Computed values

crystal  symmetry  system  method  remark  result  measured
CsCuTeS3  P213  -  r²SCAN+rVV10  -  mass per unit volume 3.81 g/cm³; energy above the convex hull of competing phases 53 meV/atom; cohesive energy (E_coh) 3.28 eV/atom  -
Lu2ZnS4  R-3m  gap: HSE06, wavelength: 400, thickness: 500  r²SCAN with independent particles and HSE06's gap  -  polarization anisotropy of the absorption onset 0.11 eV; linear absorption coefficient at a wavelength of 400 nm 0.55 per μm; theoretical maximum solar cell efficiency for a film 500 nm thick 8.5 %; ε∞ (IPA) 5.69  -
Nb3W2Mo  P4mm  -  r²SCAN  -  V/N 16.8 Å³ per atom  -
Ni3In7  Im-3m  -  r²SCAN  -  heat of formation -0.18 eV/atom  formation enthalpy = -176.9 kJ/mol (298.15 K, experimental value quoted from Schmid)
C5H9N2NaO6  P-1  -  r²SCAN+rVV10  -  distance between the nearest oxygen and hydrogen atoms 0.97 Å; distance between the nearest carbon and hydrogen atoms 1.08 Å; distance between the nearest oxygen and nitrogen atoms 1.23 Å; distance between the nearest carbon and oxygen atoms 1.27 Å; distance between the nearest carbon and nitrogen atoms 1.32 Å; first-neighbor distance r(C–C) 1.37 Å  -
BaAl4Te7  Pc  -  r²SCAN+rVV10  -  compression modulus 28 GPa  -
Mg2Co3Ga  R-3m  -  GGA-PBEsol  -  magnetic moment 0.60 μ_B/atom  -
V2Mn3Al  Cmmm  -  r²SCAN  metallic, and in good metals electrons carry most of the heat  Pugh's ductility index (B/G) 1.20; longitudinal elastic wave velocity (vl) 6.02 km/s; transverse sound velocity 3.78 km/s; mean sound velocity vm 4.17 km/s; Debye characteristic temperature 518 K; κ_min 1.3 W m-1 K-1  -